We ran Eliashberg theory (on r²SCAN's linear response, with PBEsol's spin-orbit correction) on Ta2Te [P4/nmm, #129] and found that its Sommerfeld coefficient γ (r2SCAN, SOC-corrected where applicable) is 11.92 mJ/(mol K²), its Tc (anisotropic Eliashberg, r2SCAN, any SOC correction included) is 7.5 K, its total EPC strength is 0.93, its Tc (isotropic Migdal–Eliashberg) is 6.8 K, its superconducting gap variation across the Fermi surface (r2SCAN, SOC-corrected where applicable) is 23 % and its clean-limit London penetration depth (r2SCAN, with any spin-orbit correction) is 125 nm.

We ran r²SCAN on AgBi2S3Cl [P21/m, #11] and found that its elastic constant C46 is -4.4 GPa.

We ran r²SCAN with HSE06's shift on amorphous In6Se67S27 (remark: a learned potential made the glass) and found that its refractive index at a wavelength of 1550 nm is 2.526.

When MoPtS3Te [P3m1, #156] is calculated with r²SCAN+rVV10, the lowest optical-branch frequency at the BZ center (negative for an imaginary mode) is 25.58 1/cm.

We ran r²SCAN on LSO (lutetium monosilicate) and found that its magnetic moment per atom is 0.00 Bohr magnetons per atom.

When CuB2O4 [P42/mnm] is calculated with r²SCAN+U, the cell volume per atom is 8.2 A^3/atom. As measured, CuB2O4 (I-42d) has a volume of 8.82 Å³/atom (diffraction).

When Sc4BiP2 [Cmcm, #63] is calculated with r²SCAN, the real part of the dielectric constant at a wavelength of 633 nm is 11 and the imaginary part of the relative permittivity at 633 nm is 12.

When Sc2Fe2C3 [C2/m, #12] is calculated with r²SCAN, the bare plasma frequency ωpl is 1.38 eV, the Fermi-surface rms average of vF is 1.93 ×10⁵ m/s, the product of resistivity and mean free path is 53.9 ×10⁻¹⁶ Ω m², the minimum plasma frequency is 1.13 eV, the largest principal value of ωp is 1.51 eV and the best-axis ρλ is 44.4 ×10⁻¹⁶ Ω m².

We ran r²SCAN on CaIrGeSi2 [I4mm] and found that its 3p-projected electron count per Si site in the occupied bands is 2.8 and its EF-referenced center of mass of the occupied Si 3p partial DOS is -4.05 eV.

We ran r²SCAN + SOC on BiInTa2O8 [P-1, #2] and found that its SOC-induced valence-band spin splitting is 0.00 meV, its spin-splitting coefficient αVB is 0.00 eV Å, its SOC-induced conduction-band spin splitting is 0.00 meV and its conduction band spin splitting parameter αc is 0.00 eV Å.

We ran r²SCAN+rVV10 on La2Ga2Se [R-3m, #166] and found that its 5d-projected electron count per La site in the occupied bands is 2.0, its EF-referenced center of mass of the occupied La 5d partial DOS is -2.46 eV, its 4f-projected electron count per La site in the occupied bands is 0.1, its EF-referenced center of mass of the occupied La 4f partial DOS is -2.06 eV, its 4s-projected electron count per Ga site in the occupied bands is 1.0 and its EF-referenced center of mass of the occupied Ga 4s partial DOS is -6.61 eV.

We ran r²SCAN+rVV10 on C16H15N3O [P-1, #2] and found that its cell volume per atom is 9.3 A^3/atom.

When zirconium trisulphide (ZrS3) [P21/m, #11] is calculated with r²SCAN+D4, the theoretical band gap is 1.47 eV. Experimentally, it has an optical gap of 2.17 eV (monoclinic, single crystal, optical transmission).

We ran r²SCAN+rVV10 on Y6BiTe5 [C2/m] and found that its C_abs/V of a small sphere in water (400–700 nm) is 16 μm²/μm³ and its C_abs/V of a small sphere in water (700–1350 nm) is 24 μm²/μm³.

When ZnIn2CrO6 [P1, #1] is calculated with r²SCAN+U, the Zn phonon band center is 171 1/cm, the In phonon band center is 170 1/cm, the Cr phonon band center is 324 1/cm and the O phonon band center is 436 1/cm.

When YSAt [P21/m, #11] is calculated with LDA, the cell volume per atom is 33.2 A^3/atom.